Tl3InCr2Se6 (C2/m) | r2SCAN+rVV10 | distance to the convex hull: 21 meV atom⁻¹ | atomization energy per atom: 3.47 eV per atom | Fermi-level density of states: 0.05 per eV per atom | bare Sommerfeld coefficient: 1.3 mJ/(mol K²) | density: 7.44 g/cm³ | formation energy with SOC: -0.647 eV per atom
CdCl2-type cobalt chloride (CoCl2) (R$\bar{3}$m, rhombohedral) | r2SCAN+U+rVV10 | S$_{vib}$(50 K): 8.7 J/(mol K) | S$_{vib}$(100 K): 29.1 J/(mol K) | S$_{vib}$(200 K): 67.2 J/(mol K) | S$_{vib}$(298 K): 93.9 J/(mol K) | S$_{vib}$(600 K): 144.3 J/(mol K) | S$_{vib}$(1000 K): 182.1 J/(mol K); vs measured: standard entropy 109 J/(mol K) (CdCl2 type, 298 K)
LuCuO$_2$ (P6$_3$/mmc, hexagonal) | GGA-PBEsol | heat capacity at room temperature under constant pressure: 81.52 J/(mol K) | entropy at 298.15 K: 107.36 J/(mol K) | n$_∞$ (orientational average): 2.281 | optical birefringence (extraordinary minus ordinary): -0.153
Y$_2$RuNiZn (Imm2, orthorhombic) | PBEsol+DMFT | electronic specific-heat coefficient γ: 9.150 mJ/(mol K²)
Mg$_{17}$Zn$_{11}$Si (Cm, monoclinic) | r²SCAN | distance to the convex hull: 57 meV atom⁻¹ | atomization energy per atom: 1.78 eV per atom | Fermi-level density of states: 0.34 per eV per atom | bare Sommerfeld coefficient: 23.5 mJ/(mol K²) | density: 3.66 g/cm³
B2 ScIr (Pm$\bar{3}$m, cubic) | PET-OMAD-S (machine-learned potential) | average linear thermal expansion coefficient at room temperature: 8.532 10⁻⁶/K | heat-capacity-weighted average of the mode Grüneisen parameters at room temperature: 1.769 | heat capacity at room temperature under constant pressure: 47.08 J/(mol K) | entropy at 298.15 K: 63.72 J/(mol K)
BiIrS$_2$ (P3m1, trigonal) | r2SCAN+rVV10 | distance to the convex hull: 81 meV atom⁻¹ | atomization energy per atom: 4.44 eV per atom | Fermi-level density of states: 0.16 per eV per atom | bare Sommerfeld coefficient: 1.48 mJ/(mol K²) | density: 9.05 g/cm³ | formation energy with SOC: -0.367 eV per atom
Y$_6$AsP$_2$S$_3$ (C2/m, monoclinic) | r²SCAN | distance to the convex hull: 4 meV atom⁻¹ | atomization energy per atom: 5.72 eV per atom | Fermi-level density of states: 0.32 per eV per atom | bare Sommerfeld coefficient: 9.0 mJ/(mol K²) | density: 4.74 g/cm³
BaPd$_6$Au$_6$ (Immm, orthorhombic) | r²SCAN | distance to the convex hull: 69 meV atom⁻¹ | atomization energy per atom: 3.88 eV per atom | Fermi-level density of states: 0.47 per eV per atom | bare Sommerfeld coefficient: 14.6 mJ/(mol K²) | density: 13.72 g/cm³ | formation energy with SOC: -0.244 eV per atom
Sr$_8$P$_5$Te (I$\bar{4}$, tetragonal) | r2SCAN+rVV10 | distance to the convex hull: 16 meV atom⁻¹ | atomization energy per atom: 3.93 eV per atom | Fermi-level density of states: 0.58 per eV per atom | bare Sommerfeld coefficient: 19.3 mJ/(mol K²) | density: 4.02 g/cm³ | formation energy with SOC: -1.373 eV per atom
MnPdGe (P$\bar{6}$2m, hexagonal) | r²SCAN | S$_{vib}$(50 K): 14.1 J/(mol K) | S$_{vib}$(100 K): 41.4 J/(mol K) | S$_{vib}$(200 K): 83.4 J/(mol K) | S$_{vib}$(298 K): 111.3 J/(mol K) | S$_{vib}$(600 K): 162.3 J/(mol K) | S$_{vib}$(1000 K): 200.1 J/(mol K)
LaNiO3 (R-3c) | PBEsol+DMFT | electronic specific-heat coefficient γ: 10.425 mJ/(mol K²); vs measured: Sommerfeld coefficient 11.7 mJ/(mol K²) (on a single crystal)
Pt$_2$Cu$_5$ (C2/c, monoclinic) | r²SCAN | distance to the convex hull: 45 meV atom⁻¹ | atomization energy per atom: 4.52 eV per atom | Fermi-level density of states: 0.32 per eV per atom | bare Sommerfeld coefficient: 5.25 mJ/(mol K²) | density: 13.22 g/cm³ | formation energy with SOC: -0.108 eV per atom
Cu$_4$Ag$_3$Au$_2$ (C2/m, monoclinic) | r²SCAN | distance to the convex hull: 73 meV atom⁻¹ | atomization energy per atom: 3.42 eV per atom | Fermi-level density of states: 0.27 per eV per atom | bare Sommerfeld coefficient: 5.76 mJ/(mol K²) | density: 12.12 g/cm³ | formation energy with SOC: 0.021 eV per atom
nickel monoboride (NiB) (I4$_1$/amd, tetragonal) | r²SCAN | distance to the convex hull: 20 meV atom⁻¹ | atomization energy per atom: 5.65 eV per atom | Fermi-level density of states: 0.62 per eV per atom | bare Sommerfeld coefficient: 2.92 mJ/(mol K²) | density: 7.30 g/cm³; vs measured: NiB (orthorhombic, Cmcm): density 7.17 g/cm³ (theoretical density from lattice)
Pr$_2$Ta$_2$O$_7$Cl$_2$ (C2/m, monoclinic) | r²SCAN | S$_{vib}$(50 K): 20 J/(mol K) | S$_{vib}$(100 K): 75 J/(mol K) | S$_{vib}$(200 K): 195 J/(mol K) | S$_{vib}$(298 K): 291 J/(mol K) | S$_{vib}$(600 K): 491 J/(mol K) | S$_{vib}$(1000 K): 651 J/(mol K)
HfCoBC (P4/nmm, tetragonal) | r²SCAN | distance to the convex hull: 58 meV atom⁻¹ | atomization energy per atom: 6.85 eV per atom | Fermi-level density of states: 0.23 per eV per atom | bare Sommerfeld coefficient: 2.20 mJ/(mol K²) | density: 10.48 g/cm³ | formation energy with SOC: -0.626 eV per atom
CaLuS$_2$ (P4/mmm, tetragonal) | r²SCAN | entropy at 298.15 K: 118.24 J/(mol K)
Li$_2$NiRh$_2$O$_6$ (C2/m, monoclinic) | r2SCAN+U | distance to the convex hull: 60 meV atom⁻¹ | Fermi-level density of states: 0.29 per eV per atom | bare Sommerfeld coefficient: 7.6 mJ/(mol K²) | density: 5.67 g/cm³
VMo$_2$Si$_3$C$_6$ (P3m1, trigonal) | PBEsol+DMFT | electronic specific-heat coefficient γ: 14.26 mJ/(mol K²)
MgAgGa (I4mm) | r²SCAN | distance to the convex hull: 59 meV atom⁻¹ | atomization energy per atom: 2.57 eV per atom | Fermi-level density of states: 0.27 per eV per atom | bare Sommerfeld coefficient: 1.92 mJ/(mol K²) | density: 6.30 g/cm³
Lu(CH3ON)2(HCO2)3 (C2) | r²SCAN | isochoric molar heat capacity at 50 K: 70 J/(mol K) | isochoric molar heat capacity at 100 K: 165 J/(mol K) | isochoric molar heat capacity at 200 K: 250 J/(mol K) | isochoric molar heat capacity at 298 K: 300 J/(mol K) | isochoric molar heat capacity at 600 K: 418 J/(mol K) | isochoric molar heat capacity at 1000 K: 503 J/(mol K)
CuMnTeO$_6$ (P4$_2$nm, tetragonal) | r²SCAN | distance to the convex hull: 4 meV atom⁻¹ | atomization energy per atom: 4.22 eV per atom | Fermi-level density of states: 0.16 per eV per atom | bare Sommerfeld coefficient: 3.42 mJ/(mol K²) | density: 6.11 g/cm³ | formation energy with SOC: -1.271 eV per atom
ZrNi$_4$P$_2$(001) surface (P4$_2$/mnm, tetragonal), 3.5 Å thick | PBEsol+DMFT | electronic specific-heat coefficient γ: 20.685 mJ/(mol K²)
ThCuIn (F-43m) | r²SCAN | distance to the convex hull: 0.0 meV atom⁻¹ | atomization energy per atom: 4.47 eV per atom | Fermi-level density of states: 0.10 per eV per atom | bare Sommerfeld coefficient: 0.72 mJ/(mol K²) | density: 9.25 g/cm³ | formation energy with SOC: -0.403 eV per atom
Li2Zr3N4 (R-3m) | r2SCAN, harmonic | upper edge divided by lower edge of the lowest-frequency gap in the r2SCAN phonon spectrum (set to 1 without a gap): 1 | vibrational zero-point energy at the r²SCAN level: 69.4 meV atom⁻¹ | vibrational contribution to the entropy at 298 K using the r²SCAN functional: 151.2 J/(mol K)
MgHgTe$_2$ (P$\bar{4}$m2, tetragonal) | GGA-PBEsol | heat-capacity-weighted average of the mode Grüneisen parameters at room temperature: 0.319 | heat capacity at room temperature under constant pressure: 96.04 J/(mol K) | entropy at 298.15 K: 184.92 J/(mol K)
TiO$_2$-ZrO$_2$-SiO$_2$ glass (molar ratio 50:36:14) | r2SCAN+rVV10 (remark: a learned potential made the glass) | S$_{vib}$ at room temperature: 2.07 k_B per atom | zero point energy E$_{ZP}$: 76.7 meV atom⁻¹
NaSn5 (P-421m) | r²SCAN | distance to the convex hull: 26 meV atom⁻¹ | atomization energy per atom: 2.97 eV per atom | Fermi-level density of states: 0.16 per eV per atom | bare Sommerfeld coefficient: 2.28 mJ/(mol K²) | density: 5.68 g/cm³ | formation energy with SOC: -0.072 eV per atom
NbMo$_2$O$_8$ (P$\bar{3}$m1, trigonal) | PBEsol+DMFT | electronic specific-heat coefficient γ: 14.97 mJ/(mol K²)
Sr$_2$Pd$_{12}$P$_7$ (P$\bar{3}$, trigonal) | r²SCAN | distance to the convex hull: 24 meV atom⁻¹ | atomization energy per atom: 4.33 eV per atom | Fermi-level density of states: 0.54 per eV per atom | bare Sommerfeld coefficient: 26.7 mJ/(mol K²) | density: 8.22 g/cm³
NbVPd (P-1) | r²SCAN | distance to the convex hull: 79 meV atom⁻¹ | atomization energy per atom: 5.24 eV per atom | Fermi-level density of states: 0.87 per eV per atom | bare Sommerfeld coefficient: 6.15 mJ/(mol K²) | density: 9.04 g/cm³